Simulation summary

| crystal | space group | case | method | remark | ω_max(Γ) [cm-1] | measured |
|---|---|---|---|---|---|---|
| ScHfWO6 | P4_2nm | - | r2SCAN+U | without LO-TO splitting | 828 | - |
| Ti5Rh4Al | P4/mmm | - | PET-OMat-S (machine-learned potential) | without LO-TO splitting | 312 | - |
| KScTe2 | P6_3/mmc | - | r2SCAN | without LO-TO splitting | 248 | - |
| CuTiF6 | P-1 | - | r2SCAN | without LO-TO splitting | 649 | - |
| Hf2TiPt9 | P-3m1 | -1.5% (0001) biaxial strain | PET-OMAD-S (machine-learned potential) | without LO-TO splitting | 204 | - |
| UMn4P2 | P4_2/mnm | - | PBEsol | without LO-TO splitting | 441 | - |
| Na2SO4 | I-42m | - | r2SCAN | without LO-TO splitting | 1114 | Na2SO4 (thenardite, Fddd): highest zone-centre phonon = 1154 cm⁻¹ (Raman spectroscopy) |
| Lu4C2SbAs | P-6m2 | - | PBEsol | without LO-TO splitting | 512 | - |
| HfCu | P4/nmm | constrained to the HfPd lattice | SOGGA | without LO-TO splitting | 161 | - |
| CdNbNi2 | P4/mmm | constrained to the CdNbPt2 lattice | PBEsol | without LO-TO splitting | 197 | - |
| Li-aegirine (LiFeSi2O6) | C2/c | - | r2SCAN+U | without LO-TO splitting | 1098 | - |
| ordered SnPtS3.5Te0.5 | Cm | under +1.8% shear between [001] and [010] | r2SCAN | without LO-TO splitting | 337 | - |